Calculated properties

WMoSe4 (P-6m2) by r2SCAN meta-GGA → slope of the CB edge energy vs. temperature at T = 300 K in a fixed cell -0.20 meV/K, zero-point renormalization of the conduction band minimum at fixed lattice parameters -30 meV, conduction band edge shift at 300 K (fixed lattice) -71 meV
LaPd₂ intermetallic (#191) by r2SCAN meta-GGA → optical dielectric constant (real part, 633 nm) 12, optical dielectric constant (imaginary part, 633 nm) 20
SrTlSCl (#160) by r2SCAN+rVV10 → exfoliation energy (E_exf) 19.4 meV/Å², exfoliation energy 76 meV atom⁻¹, E_exf (unrelaxed layer) 24.3 meV/Å², E_exf (lower-energy stacking) 19.9 meV/Å²
cubic Sc2O3 (Ia-3), N on O's site next to Si on Sc's site by r2SCAN meta-GGA → lowest energy found at a separation of 3.68 Å relative to the nearest-neighbor pair (charge state 0) 0.61 eV, lowest energy found at a separation of 3.9 Å relative to the nearest-neighbor pair (charge state 0) 0.52 eV, lowest energy found at a separation of 4.16 Å relative to the nearest-neighbor pair (charge state 0) 0.58 eV, lowest energy found at a separation of 4.17 Å relative to the nearest-neighbor pair (charge state 0) 0.59 eV, lowest energy found at a separation of 4.18 Å relative to the nearest-neighbor pair (charge state 0) 0.62 eV, lowest energy found at a separation of 4.2 Å relative to the nearest-neighbor pair (charge state 0) 0.56 eV
ordered Rb₀.₅K₀.₅VO₃ (#15) by r2SCAN shifted to the HSE06 gap → long-wavelength refractive index 1.80, electronic dielectric constant 3.23, index of refraction at 589 nm 1.84, Δn(λ → ∞) 0.150, 589 nm birefringence 0.160, Abbe value 26
amorphous As32Si25Te43 by r2SCAN+rVV10 (remark: a learned potential made the glass) → volumetric mass density 4.54 g/cm3
Zr4ZnGa (I422) by r2SCAN meta-GGA → interband ε_2 at 3 eV 12, interband ε_2 at 5 eV 7.4
CaBi6O4(PO4)4 (P-1) by r2SCAN meta-GGA → volume per atom 14 Å^3/atom; vs experiment: volume = 13.41 Å³/atom (293 K, diffraction)
potassium lanthanum niobium oxide KLa₂NbO₆ (#12) by r2SCAN shifted to the HSE06 gap → optical absorption edge at 1 μm⁻¹ (direct transitions only) 5.53 eV, computed E_onset − E_g 0.26 eV, optical absorption edge at 10 μm⁻¹ (direct transitions only) 5.72 eV, 589 nm absorption coefficient due to k-conserving transitions 0.00 per μm, η_max of an ideal 0.5 μm thick solar cell (direct transitions only) 0.0 %
In6WO12 (R-3), F on O's site, site 18f at 0.02 0.18 0.88 by HSE06 hybrid DFT (remark: further charges may be stable) → transition level ε(1+/0) measured from the VBM 3.70 eV, transition level ε(1+/0) measured down from the CBM 0.06 eV
yttrium zinc silicide Y₃Zn₉Si₂ (#71) by r2SCAN meta-GGA → reflectivity at 450 nm 56 %, reflectivity at 550 nm 55 %, reflectivity at 633 nm 56 %, reflectivity at 650 nm 56 %
Y₂C electride, dilute O-for-C substitution by r2SCAN+rVV10 (remark: with a chemical potential of -1.28 eV for the replaced atom) → impurity solution energy relative to its pure element -6.39 eV
SbOSe (#5) by r2SCAN+rVV10 shifted to the HSE06 gap → long-wavelength refractive index 2.73, electronic dielectric constant 7.46, index of refraction at 589 nm 3.29, Δn(λ → ∞) 0.174, 589 nm birefringence 0.509, optical absorption edge at 1 μm⁻¹ (direct transitions only) 2.03 eV
ScCu₄In intermetallic (#216) by HSE03 (remark: without LO-TO splitting) → highest optical phonon frequency at Γ 291 cm^-1
thallium lead dysprosium bromide TlPbDyBr₆ (#163) by r2SCAN+rVV10 → thallium electric field gradient (V_zz) 1.83 ×10²¹ V/m², thallium electric field gradient (EFG) asymmetry parameter 0.00, lead electric field gradient (V_zz) 3.11 ×10²¹ V/m², lead electric field gradient (EFG) asymmetry parameter 0.00, bromine electric field gradient (V_zz) -11.4 ×10²¹ V/m², bromine electric field gradient (EFG) asymmetry parameter 0.26
GaLaOS₂ (#57), O-on-S antisite, site 4d at 0.34 0.51 0.25, in the growth that favours it most by r2SCAN with HSE06 band edges → formation energy at the VBM for charge state -1 3.88 eV, formation energy at the VBM for charge state -2 6.17 eV